{"formula": "lanthanum cadmium tin hydride LaCdSnH", "sg": "P4/nmm, No. 129", "xc": "r²SCAN", "density of states at the Fermi energy [per eV per atom]": 0.070}
{"formula": "strontium yttrium gold oxide Sr₂YAuO₆", "sg": "Fm3̄m, No. 225", "xc": "MACE-MPA-0 (machine-learned potential)", "min. optical phonon freq. at Γ (imag. as negative) [1/cm]": -160.0}
{"formula": "scandium niobium nitride Sc₃NbN₄", "sg": "Cmmm, No. 65", "xc": "r²SCAN", "second-order elastic constant C11 [GPa]": 475, "second-order elastic constant C12 [GPa]": 118, "second-order elastic constant C13 [GPa]": 136, "second-order elastic constant C22 [GPa]": 503, "second-order elastic constant C23 [GPa]": 110, "second-order elastic constant C33 [GPa]": 477}
{"formula": "palladium(II) iodate (Pd(IO₃)₂)", "sg": "Pbca, No. 61", "xc": "r2SCAN+rVV10", "principal EFG component Vzz at the I site [×10²¹ V/m²]": -57.1, "electric field gradient asymmetry η at the iodine nucleus": 0.13, "I quadrupolar coupling constant CQ (absolute value) [MHz]": 950, "highest NQR transition frequency for I [MHz]": 284}
{"formula": "C8H6Br2HgN4", "sg": "P21/c", "xc": "r2SCAN+rVV10 shifted to the HSE06 gap", "direct optical absorption onset E_onset at 1 μm⁻¹ [eV]": 3.36, "calculated excess of the optical onset over the energy gap [eV]": 0.22, "direct optical absorption onset E_onset at 10 μm⁻¹ [eV]": 4.29, "linear absorption coefficient (direct transitions, 589 nm) [per μm]": 0.00, "maximum theoretical PV efficiency for a 0.5-micrometer-thick absorber (direct absorption only) [%]": 1.9}
{"formula": "C3S (Ca₃SiO₅)", "sg": "P4̄3m, No. 215", "xc": "MACE-MPA-0+D3(BJ) (machine-learned potential)", "polycrystalline longitudinal elastic wave velocity vl [km s⁻¹]": 7.433, "vt (polycrystal) [km s⁻¹]": 3.833, "Debye temperature ΘD from the average sound velocity [K]": 534.5}
{"formula": "TlSbF4", "sg": "C2", "case": "-2% biaxial strain in the (001) plane", "xc": "GGA-PBEsol", "remark": "doubtful: it relaxed to a cell whose proportions differ from the given one's by over 8%", "mean atomic volume [Å³ per atom]": 19.1, "expt.": "unstrained TlSbF4 (P21/c): volume 18.04 Å³/atom (diffraction)"}
{"formula": "Ni₃Ga₇ intermetallic", "sg": "Im3̄m, No. 229", "xc": "r²SCAN", "imaginary part of the interband dielectric function at 0.5 eV": 35, "imaginary part of the interband dielectric function at 0.75 eV": 33, "imaginary part of the interband dielectric function at 1 eV": 39, "imaginary part of the interband dielectric function at 1.25 eV": 33, "imaginary part of the interband dielectric function at 1.5 eV": 29, "imaginary part of the interband dielectric function at 2 eV": 29}
{"formula": "manganese indium gallium fluoride MnInGaF₆", "sg": "P312, No. 149", "xc": "HSE", "calculated band-gap energy [eV]": 4.32}
{"formula": "Cs2PtBi2", "sg": "Cmcm", "case": "on the lattice of Cs2PtSb2", "xc": "GGA-PBEsol", "incompressibility [GPa]": 18}
{"formula": "RhPO4", "sg": "Imma", "xc": "r²SCAN", "Fröhlich polaron coupling constant αh of valence-band holes": 1.68, "binding energy of the large hole polaron [meV]": 151.1, "mean LO-phonon energy ELO [meV]": 88}
{"formula": "nickel diantimonide (110)/barium magnesium fluoride (010) contact", "xc": "r2SCAN+rVV10 with HSE06 band edges", "remark": "this method failed a lab check: a barrier's change between two metals on one substrate", "electron Schottky barrier [eV]": 3.82, "hole Schottky barrier [eV]": 5.64}
{"formula": "NbV7O20", "sg": "P1", "xc": "HSE", "calculated band-gap energy [eV]": 3.01}
{"formula": "Sr₂CoScPO₃", "sg": "P4/nmm, No. 129", "xc": "r²SCAN", "modulus of rigidity [GPa]": 58.8, "Young's modulus E [GPa]": 149, "Poisson's ratio (μ)": 0.26, "ρ_calc [g/cm3]": 4.83, "bulk modulus (K) [GPa]": 104, "universal elastic anisotropy index": 0.20}
{"formula": "GaGeBr3", "sg": "Cmcm", "xc": "r2SCAN with spin–orbit coupling", "spin splitting of the valence band [meV]": 0.00, "linear-in-k valence-band spin-splitting parameter [eV Å]": 0.00, "conduction-band spin splitting [meV]": 0.00, "SOC-induced spin-splitting parameter α (conduction band) [eV Å]": 0.00}
{"formula": "Si₀.₅₇Ge₀.₂Y₀.₁₃B₀.₁Ox glass", "xc": "r²SCAN", "remark": "a learned potential made the glass", "εs": 5.571}
{"formula": "Sc3GeSe2", "sg": "Immm", "xc": "r²SCAN", "r2SCAN electron-phonon resistivity at 300 K in the lowest-resistivity direction [micro-ohm cm]": 17.61, "ρ_max/ρ_min over crystal directions in r2SCAN": 1.22, "r2SCAN electron-phonon resistivity at 77 K in the Ziman approximation [micro-ohm cm]": 2.29, "phonon-limited temperature coefficient of resistivity α (r2SCAN, 300 K) [% per K]": 0.378, "Drude transport lifetime τtr at T = 300 K [fs]": 15.9, "intraband plasma energy at the r2SCAN level [eV]": 3.95}
{"formula": "Na14Mn2O9", "sg": "P-3", "case": "Na migration by the vacancy mechanism, charge: 1, path: the easiest", "xc": "HSE06 on a learned potential's paths", "diffusion barrier [eV]": 0.57}
{"formula": "chromium boride Cr₅B₃", "sg": "I4/mcm, No. 140", "case": "(1 1 0) facet, top layer 2 Cr, then Cr₂B₂", "xc": "r²SCAN", "workfunction [eV]": 4.48, "expt.": "Cr5B3 (I4/mcm): work function 2.74 eV (298 K)"}
{"formula": "SeS", "sg": "C2", "xc": "r2SCAN and r2SCAN+rVV10", "remark": "signs depend on the cell's orientation", "ionic contribution to the clamped EO tensor element r61 [pm/V]": 0.79, "ionic contribution to the clamped EO tensor element r12 [pm/V]": 0.55, "ionic contribution to the clamped EO tensor element r63 [pm/V]": 0.03, "ionic contribution to the clamped EO tensor element r41 [pm/V]": 0.71, "ionic contribution to the clamped EO tensor element r22 [pm/V]": 0.90, "ionic contribution to the clamped EO tensor element r52 [pm/V]": -0.23}
{"formula": "AlSiCN", "sg": "P3m1, No. 156", "case": "(0001) facet", "xc": "r²SCAN", "remark": "may be polar", "surface energy γ [J/m^2]": 3.62}
{"formula": "arsenic(0001)/ML zirconium trisulfide", "xc": "r2SCAN+rVV10", "ideal work of separation (unrelaxed) [J/m^2]": 0.282, "interlayer distance [Å]": 3.35, "work function Φ of the contact [eV]": 4.29, "vacuum level (VL) shift due to the added sheet [eV]": 0.497}
{"formula": "β-As2Te3", "sg": "R-3m", "xc": "r2SCAN+D4", "modulus of rigidity [GPa]": 21, "Young's modulus E [GPa]": 52}
{"formula": "BaPd₂Zn₂ intermetallic", "sg": "I4/mmm, No. 139", "xc": "r²SCAN", "hyperbolic window width [eV]": 0.00, "average interband dielectric loss factor ε″ over the 800–2500 nm band": 40}
{"formula": "indium orthovanadate (InVO₄)", "sg": "Cmcm, No. 63", "xc": "HSE", "net magnetic moment μ [μ_B/atom]": 0.00}
{"formula": "Sc₈As₄S₃", "sg": "R3̄m, No. 166", "xc": "Meep, on r2SCAN", "wire-grid polarizer extinction ratio at 248 nm [dB]": 29.4, "WGP transmittance at 248 nm [%]": 44}
{"formula": "strontium oxide (100)/lead selenide (110) interface", "xc": "r2SCAN+rVV10 with HSE06 band edges", "valence band discontinuity ΔEv (positive if higher in SrO) [eV]": -1.53}
{"formula": "RhNbO4", "sg": "P2/c", "case": "(001) surface, 10.2 Å film", "xc": "HSE", "conduction band minimum below the vacuum level [eV]": 5.00}
{"formula": "lead cobalt tungstate (Pb₂CoWO₆)", "sg": "C2/m, No. 12", "xc": "r2SCAN+U", "second-order elastic constant C11 [GPa]": 242, "second-order elastic constant C12 [GPa]": 112, "second-order elastic constant C13 [GPa]": 115, "second-order elastic constant C22 [GPa]": 224, "second-order elastic constant C23 [GPa]": 98.9, "second-order elastic constant C33 [GPa]": 229}
{"formula": "KEu(SO4)2", "sg": "P-1", "xc": "r²SCAN", "depth of the other spin channel's band edge below the valence band maximum [eV]": 0.05, "energy of the other spin channel's band edge above the conduction band minimum [eV]": 4.01}
{"formula": "Y₃Mg₂Cu₃ intermetallic", "sg": "P6₃/mcm, No. 193", "xc": "r²SCAN", "density of states at the Fermi energy [per eV per atom]": 0.68}
{"formula": "gadolinium bismuth ruthenium oxide Gd₃BiRu₄O₁₄", "sg": "R3̄m, No. 166", "xc": "r²SCAN", "energy above the hull (EAH) [meV/atom]": 3, "E_coh [eV atom⁻¹]": 5.71, "ρ_calc [g/cm3]": 8.05, "SOC-corrected formation energy [eV atom⁻¹]": -2.080}